GGA-PBEsol gives GeMgO₆Sc₂ [P3̄m1, #164] ((0001) biaxial strain, ε = +1.6%) a V/N of 11.8 Å³/atom.
r²SCAN+rVV10 predicts that AgGeSTe [Cm, #8] has a nearest-neighbour bond length d(Ge–S) of 2.21 Å, a nearest-neighbour bond length d(Ag–S) of 2.59 Å and a nearest-neighbour bond length d(Ge–Te) of 2.73 Å.
r²SCAN predicts that OsB2 on GaAs(110) has an interfacial energy γ of 1.51 J m-2.
GGA-PBEsol gives MgSSeZn [Pmm2, #25] ((001) biaxial strain, ε = +1%) a V/N of 22.6 Å³/atom.
r²SCAN, quasi-harmonic to first order predicts that Ni₂SbTe [P6̄m2, #187] has a r2SCAN-calculated average linear thermal expansivity at T = 300 K of 14.51 ×10⁻⁶ K⁻¹, a mean linear CTE (300–1000 K, r2SCAN) of 15.1 ×10⁻⁶ K⁻¹, a mode-averaged Grüneisen parameter at 300 K calculated with the r²SCAN functional of 2.11 and an αV BT (300 K, r²SCAN) of 4.80 MPa/K.
r²SCAN predicts that GaLa₃Zn₂ [P4/mmm, #123] has a V/N of 26.6 Å³/atom.
r²SCAN+rVV10 predicts that BaLaNi2Sb2 [P-3m1] has an absorption cross section per particle volume (C_abs/V) for a small sphere immersed in water, 400 to 700 nm of 20 μm²/μm³ and an absorption cross section per particle volume (C_abs/V) for a small sphere immersed in water, 700 to 1350 nm of 8.5 μm²/μm³.
r²SCAN predicts that carobbiite (potassium fluoride) has a V/N of 18.9 Å³/atom. As measured, KF (Fm-3m) has a volume of 19.11 Å³/atom (diffraction).